DFT results

- La<sub>4</sub>Ag<sub>2</sub>GaAl (R-3m, rhombohedral): DFT (r2SCAN) average Bader volume of La 25.3 Å^3, average Bader volume of Ag 29.1 Å^3, average Bader volume of Ga 32.0 Å^3, average Bader volume of Al 31.8 Å^3
- LiCeSb<sub>2</sub> (P4/nmm, tetragonal): r2SCAN+rVV10 theoretical energy gap including spin-orbit interaction 0.00 eV
- AgTcF<sub>6</sub> (R-3, rhombohedral): DFT (r2SCAN) nearest-neighbour bond length d(Tc–F) 1.90 angstrom, nearest-neighbour bond length d(Ag–F) 2.33 angstrom
- Sm(HCO<sub>2</sub>)<sub>3</sub> (samarium formate) (R3m, rhombohedral): DFT (r2SCAN) G-modulus 35.5 GPa, elastic modulus 94.0 GPa, Poisson ratio (ν) 0.32, theoretical density 3.70 g/cm^3, bulk modulus 87.7 GPa, universal anisotropy 0.37
- cubic gallium arsenide, (1 1 0)-oriented surface: RPBE RPBE adsorption energy of C 4.26 eV
- purple plague/6H-SiC(000-1): r2SCAN with HSE06 band edges (remark: this method failed its lab check) electron barrier height 2.00 eV, hole barrier height 0.91 eV
- K<sub>3</sub>Mo<sub>2</sub>O<sub>7</sub>Br (P6<sub>3</sub>/mmc, hexagonal): DFT (r2SCAN) avg. on-site spring constant k of K 28 N/m, avg. on-site spring constant k of Mo 970 N/m, avg. on-site spring constant k of O 265 N/m, avg. on-site spring constant k of Br 29 N/m
- elpasolite Cs<sub>2</sub>NaErCl<sub>6</sub>: r2SCAN+rVV10 avg. on-site spring constant k of Cs 20 N/m, avg. on-site spring constant k of Na 46 N/m, avg. on-site spring constant k of Er 186 N/m, avg. on-site spring constant k of Cl 58 N/m
- Hf<sub>6</sub>ZrIn (Amm2, orthorhombic): DFT (r2SCAN) plasma frequency 2.80 eV, Fermi-surface rms average of v<sub>F</sub> 2.96 ×10⁵ m/s, ρ<sub>0</sub> × λ 20.1 ×10⁻¹⁶ Ω m², minimum plasma energy ħω_p 2.06 eV, ω<sub>p</sub>,max 3.17 eV, resistivity × MFP along the best axis 15.9 ×10⁻¹⁶ Ω m²
- Mg<sub>4</sub>Al<sub>3</sub>GaAs<sub>4</sub>O<sub>4</sub> (P1, triclinic): DFT (r2SCAN) lowest q = 0 optical phonon frequency ν<sub>opt</sub> (minus sign if imaginary) 79.86 cm-1, mean high-frequency relative permittivity 6.582, mean long-wavelength refractive index 2.566
- Y<sub>3</sub>GaC (Imma, orthorhombic): DFT (r2SCAN) Y 4d projected DOS at the Fermi level (states/eV per Y atom) 0.085, Ga 4s projected DOS at the Fermi level (states/eV per Ga atom) 0.002, Ga 4p projected DOS at the Fermi level (states/eV per Ga atom) 0.058, C 2p projected DOS at the Fermi level (states/eV per C atom) 0.010
- CaAg2SnS4 (I222): r2SCAN + SOC spin splitting of the valence band 0.00 meV, spin splitting Δ<sub>CB</sub> 0.00 meV
- FeRh<sub>6</sub>Pt (P-6m2, hexagonal): DFT (r2SCAN) density of states at the Fermi level with spin-orbit coupling 1.07 per eV per atom, binding energy per atom relative to free atoms (SOC included) 5.21 eV atom⁻¹
- WMo3Se4S4 (P-6m2): hybrid DFT (HSE06) theoretical min. direct gap 0.91 eV, theoretical energy gap including spin-orbit interaction 0.61 eV, theoretical minimum direct band gap with spin-orbit coupling 0.61 eV
- Tl<sub>3</sub>TaS<sub>4</sub> (I-43m, cubic): hybrid DFT (HSE06) theoretical min. direct gap 3.27 eV, theoretical energy gap including spin-orbit interaction 2.68 eV, theoretical minimum direct band gap with spin-orbit coupling 2.93 eV [expt.: optical gap = 2.6 eV (optical transmittance edge), band gap = 2.7 eV (optical absorption edge)]
- TaRuSi (P-62m): DFT (r2SCAN) magnitude of C<sub>Q</sub>(Ru) 31.3 MHz, Ru NQR frequency ν<sub>NQR</sub> (highest line) 9.24 MHz